Computed values

[HSE06 + SOC] Cu2Ga2TeS3 (space group #5), electrons: highest power factor over relaxation time (with a coefficient of at least 100 microvolt per K, 900 K) = 8.5 ×10¹⁰ W/(m K² s)
[HSE06] Rb2CaMn2Te4 (space group C2/m), on the lattice of Cs2CaMn2Te4: net magnetic moment = 0.00 μB/atom
[r²SCAN+rVV10] C9H8ClCoN3O3 (space group Cc): site moments (Co) = 2.56 μB, site moments (Cl) = 0.05 μB
[r²SCAN] Heusler Co2MnSi (space group Fm-3m): net magnetic moment = 1.25 μB/atom; vs measured: saturation moment per atom = 1.25 μB (Heusler L2_1, low temperature magnetometry)
[r²SCAN+rVV10] Na2Ag2HgCl6 (space group #12): computed band gap = 1.96 eV
[r²SCAN with HSE06 band edges] CdZn7Se8 (space group #216), Se vacancy, Wyck. 16e, frac. coords 0.87 0.87 0.87, defect's lowest-energy growth limit (remark: further charges may be stable): formation energy with Fermi level in mid gap = 1.55 eV
[r²SCAN] Dy2Zn(SO4)2(TeO3)2 (space group #2): electronic permittivity = 3.31, ionic permittivity = 5.84, refractive index = 1.82, birefringence = 0.105, reflectance below the gap = 0.084, electronic polarisability = 29.5 Å³ per formula unit
[r²SCAN+rVV10] Ba6S2I3Br (space group #12): quadrupole coupling size (Br) = 3.47 MHz, highest NQR line (Br) = 1.84 MHz
[r²SCAN] Ti3RhGe2 (space group #71): plasma frequency = 3.28 eV, rms Fermi velocity = 2.88 ×10⁵ m/s, resistivity times mean free path = 13.9 ×10⁻¹⁶ Ω m², lowest plasma frequency = 2.64 eV, highest plasma frequency = 3.97 eV, resistivity times mean free path along best axis = 9.82 ×10⁻¹⁶ Ω m²
[HSE06] MnClF (space group #59): computed band gap = 4.93 eV
[r²SCAN] Ag6Zn7 (space group #166): plasma frequency = 5.25 eV, rms Fermi velocity = 8.59 ×10⁵ m/s, resistivity times mean free path = 16.4 ×10⁻¹⁶ Ω m², lowest plasma frequency = 4.46 eV, highest plasma frequency = 5.61 eV, resistivity times mean free path along best axis = 14.8 ×10⁻¹⁶ Ω m²
[r²SCAN+rVV10] MoCoPd3P5 (space group #3): formation energy = -0.47 eV/atom
[PBEsol] Sr2Al3Sn (space group #166): phonon-limited resistivity at 300 K = 26.2 μΩ cm
[r²SCAN] CuScTeO6 (space group #102): gap slope with pressure = 23.2 meV/GPa, computed gap slope with log volume = -4.18 eV, computed least direct gap slope with log volume = -4.12 eV, log moment slope with log volume = -0.06, hydrostatic bulk modulus = 180 GPa
[PBEsol+DMFT] Cu2CrSbTe4 (space group R-3m), 1 + 1 superlattice: largest lasting moment of a d shell in the paramagnet = 3.549 μB, largest instantaneous moment of a d shell = 3.727 μB
[r²SCAN+U] Bi2Fe2Ga2O9 (space group Pbam), (100) surface, ending in Bi over GaO: outer atoms move out from slab middle (Bi) = -0.10 Å